Simulation summary

[HSE06 with spin–orbit coupling] interface of In0.625Ga0.375As with In0.5625Al0.4375As0.625P0.375 grown on InP(001): CBO (In0.5625Al0.4375As0.625P0.375 relative to In0.625Ga0.375As) = 0.674 eV, VBO (In0.625Ga0.375As relative to In0.5625Al0.4375As0.625P0.375) = 0.362 eV, computed band gap of In0.625Ga0.375As = 0.536 eV, computed band gap of In0.5625Al0.4375As0.625P0.375 = 1.572 eV
[DFT (r2SCAN)] Cu3O3F in P-1: B/G = 3.12, longitudinal wave speed cL = 5.07 km/s, speed of sound (transverse waves) = 2.40 km/s, mean sound speed = 2.70 km/s, θ_Debye = 368 K, amorphous limit of the lattice thermal conductivity = 1.1 W m⁻¹ K⁻¹
[TASK] LiMgP in R-3m: electron effective mass m* = 0.31 mₑ
[DFT (r2SCAN)] Sc6IrZn5 in Cmmm: ρλ figure of merit along the worst transport axis = 20.6 ×10⁻¹⁶ Ω m²
[r2SCAN+U] Li2NiW2O8 in P-1 (remark: Some of its fitted couplings may be false, so none of these values can be relied on): mean-field transition temperature TMF = 15 K, Curie–Weiss temperature = -14 K, bandwidth of spin-wave excitations = 4.5 meV, max. magnon speed = 3.2 km/s; vs expt.: Curie-Weiss temperature = -20 K (roughly, from the magnetic susceptibility, on a polycrystal)
[PBE0] HZO (HfZrO4) in Pc, pair made of the H interstitial and Sr on the Hf site, long-range-ordered alloy: association energy (energy released on pairing) for (Sr_Hf–H_i)^{-} formed from Sr_Hf^{2-} + H_i^{+} = 0.48 eV, association energy (energy released on pairing) for (Sr_Hf–H_i)^{3-} formed from Sr_Hf^{2-} + H_i^{-} = 0.39 eV
[DFT (r2SCAN)] Y5ScRu6 in Immm: Fermi-level density of states = 0.64 per eV per atom
[r2SCAN+rVV10] RbCu2I3 in Cmcm: second-order elastic constant C44 = 13.6 GPa, second-order elastic constant C55 = 17.1 GPa, second-order elastic constant C66 = 5.5 GPa
[DFT (r2SCAN)] Hf2GaN in P6_3/mmc: root-mean-square Fermi velocity = 0.63 ×10⁶ m/s, logarithmic average phonon frequency ω_log = 17 meV, Allen–Dynes root-mean-square phonon frequency ω2 = 27 meV, product λ⟨ω²⟩ of electron-phonon coupling strength and mean-square phonon energy = 280 meV², phonon energy ħω where cumulative λ(ω) reaches λ/2 = 16 meV, highest phonon energy ħω_max = 68 meV
[DFT (r2SCAN)] MgTi3Ni4 in R-3m: absorptive part of the interband relative permittivity at 0.5 eV = 98, absorptive part of the interband relative permittivity at 0.75 eV = 45, absorptive part of the interband relative permittivity at 1 eV = 25, absorptive part of the interband relative permittivity at 1.25 eV = 18, absorptive part of the interband relative permittivity at 1.5 eV = 14, absorptive part of the interband relative permittivity at 2 eV = 13
[DFT-LDA] Al4PAs3 in P3m1: computed minimum direct energy gap = 1.667 eV
[DFT (r2SCAN)] Mg2As2O7·2H2O in P2_1/c: second-order elastic constant C11 = 162 GPa, second-order elastic constant C12 = 31.3 GPa, second-order elastic constant C13 = 37.2 GPa, second-order elastic constant C22 = 87.3 GPa, second-order elastic constant C23 = 30.4 GPa, second-order elastic constant C33 = 116 GPa
[hybrid DFT (HSE06)] ScSiTe3 in P-31m, missing Si atom (remark: further charges may be stable): (−/2−) charge transition level above the VBM = 0.83 eV, (−/2−) charge transition level below the CBM = 0.41 eV
[DFT (r2SCAN)] Cd3Te2S in P3m1: mass density = 5.45 g/cm³, energy relative to competing phases = 46 meV/atom, crystal binding energy relative to isolated atoms = 2.38 eV/atom
[r2SCAN+rVV10] amorphous Hf78Ba22 oxide (remark: a learned potential made the glass; this method failed its lab check; its conductivities tend to be low): Allen-Feldman thermal conductivity at room temperature = 0.668 W m⁻¹ K⁻¹, thermal diffusivity D at room temperature = 0.297 mm²/s
[MACE-MPA-0 (machine-learned potential)] Mo4Rh8Co3Ni in Cm, (010) in-plane biaxial strain of +1%: atomic volume = 13.8 A^3/atom